Crystal & Symmetry & System & Functional & Remark & Result & experiment \\
\hline
TbInZrS$_5$ & Pnma & - & r²SCAN+rVV10 & - & crystal density 4.53 g/cm3; E$_{compound}$ − E$_{competing}$ phases 114 meV per atom & - \\
ordered BaMg$_2$In$_{1.5}$Al$_{0.5}$ & P-4m2 & - & r2SCAN & - & real part ε$_1$ of the complex permittivity for 633 nm light -1.5; imaginary part of the dielectric function at 633 nm 15 & - \\
Ge$_2$CuS$_3$ & P-3m1 & - & LDA & - & lowest optical phonon frequency at Γ (imaginary shown as negative) 98.67 cm^-1 & - \\
CaY3Pt4 & I4/mmm & - & r2SCAN & - & unscreened Drude plasma energy 6.38 eV; lowest of the three principal unscreened plasma energies 6.29 eV; lowest plasmon frequency 10.95 eV; localized surface plasmon resonance quality factor −ε$_1$/ε$_2$ at 633 nm 0.55; solar absorptance of an opaque sample 37 %; visible light transmission (VLT) through a 10 nm film 42 % & - \\
Sn$_2$HfSiO$_6$ & R3 & under biaxial strain of -1% in the (0001) plane & rVV10 & - & atomic volume 15.5 Å^3/atom & - \\
Na$_2$LiBe$_2$H$_7$ & P-42$_1$m & - & r²SCAN shifted to the HSE06 gap & - & static refractive index n(0) 1.64; high-frequency dielectric constant ε$_∞$ 2.69; optical constant n at 589 nm 1.67; double refraction at long wavelengths 0.020; refractive-index anisotropy at 589 nm 0.022; Abbe number V$_d$ 30 & - \\
AlGaSe$_5$ & I-4 & - & PBEsol & without LO-TO splitting & highest optical phonon frequency at Γ 370 cm^-1 & - \\
IrGa$_2$O$_6$ & - & (010) film, approximately 10 Å thick, indexed in the unit cell of the ordered structure & r2SCAN & - & work function Φ 6.83 eV & - \\
W2O2Te3Se4Cl8 & Cc & - & HSE06 & - & calculated minimum direct band gap 1.34 eV & - \\
wolframite-type indium orthotantalate & - & temperature: 300 & PET-OMAD, anharmonic (SCPH), on a structure that the potential relaxed and DFT didn't & - & static ω$_{min}$ in the supercell (SCPH, ML potential, T = 300 K) 61 cm^-1; SCPH static frequency of the lowest cell-doubling phonon at 300 K with an MLIP 63 cm^-1; σ^A (300 K, SCPH, MLIP, incl. zero-point motion) 0.21; vibrational free energy at 300 K from SCPH with a machine-learned potential 38.1 meV per atom; onset temperature of phonon stability (SCPH, ML potential) 0.0 K; lattice anharmonicity σ at 300 K (SCPH with a machine-learned force field, zero-point effects omitted) 0.19 & - \\
Y$_3$HfP$_4$ & Cmmm & - & r2SCAN & - & N(E$_F$) with SOC 0.20 per eV per atom; atomisation energy per atom including spin-orbit effects 5.73 eV per atom & - \\
Nb$_2$PtPd$_3$ & Pmm2 & - & r2SCAN & - & d$_{max}$ from Pt to its first coordination shell 2.831 Å & - \\
LiCrS2 & C2/m & at 6 GPa & PBEsol+U & - & magnetization M 0.00 μ_B/atom & - \\
ordered Ga$_{0.75}$Al$_{0.25}$N & I-42m & - & PET-MAD-S 1.6 (machine-learned potential) & - & atomic volume 11.1 Å^3/atom & - \\
quartz-type germanium(IV) oxide & - & complex of a Hf-on-Ge substitution and a P-on-Ge substitution ($\mathrm{Hf_{Ge}}$–$\mathrm{P_{Ge}}$) & r2SCAN & the host may rearrange around Hf_Ge–P_Ge(-1) & (+1/-1) level relative to the valence band maximum 4.14 eV & - \\
magnesium dioxide (MgO$_2$) & Pnnm & - & HSE06 & - & calculated E$_{gap}$ 5.65 eV & MgO2 (Pa-3): optical gap = 4.41 eV (nanostructure, UV-Vis absorption) \\
C$_7$H$_{12}$N$_2$O$_3$ & P-1 & - & r²SCAN+rVV10 & - & convex hull distance ΔE$_{hull}$ 149 meV per atom; cohesive energy E$_c$ 4.55 eV per atom; crystal density 1.44 g/cm3 & - \\
Ga$_2$RuO$_5$ & P2/m & - & r2SCAN & - & crystal density 6.15 g/cm3; E$_{compound}$ − E$_{competing}$ phases 46 meV per atom; cohesive energy E$_c$ 4.98 eV per atom & - \\
LaSn & Cmcm & (010) surface, ending in La over Sn & r2SCAN & - & vertical relaxation of surface lanthanum (negative towards the centre of the slab) -0.12 Å & - \\
wurtzite GaN & P63mc & C on Ga's site next to Si on Ga's site & HSE06 & at or just beyond a band edge in HSE06 & (+1/0) level relative to the valence band maximum 3.27 eV; (+1/0) level's depth below the conduction band minimum -0.07 eV & - \\
Ti$_4$GaC$_2$S & P-6m2 & - & PBEsol & without LO-TO splitting & highest optical phonon frequency at Γ 647 cm^-1 & - \\
SrTiSiO$_5$ & C2/c & electrons & r²SCAN + spin-orbit coupling & - & maximum power factor divided by relaxation time at 300 K 23 ×10¹⁰ W/(m K² s); maximum power factor divided by relaxation time at 600 K 39 ×10¹⁰ W/(m K² s); maximum power factor divided by relaxation time at 900 K 49 ×10¹⁰ W/(m K² s) & - \\
ZnSc$_2$Te$_4$ & Fd-3m & - & r²SCAN+rVV10 & - & average QTAIM atomic volume of Zn 17.1 Å³; average QTAIM atomic volume of Sc 11.7 Å³; average QTAIM atomic volume of Te 41.6 Å³ & - \\
ordered Mg$_{0.25}$Zn$_{0.75}$O & R-3m & - & PBEsol & - & atomic volume 9.7 Å^3/atom & - \\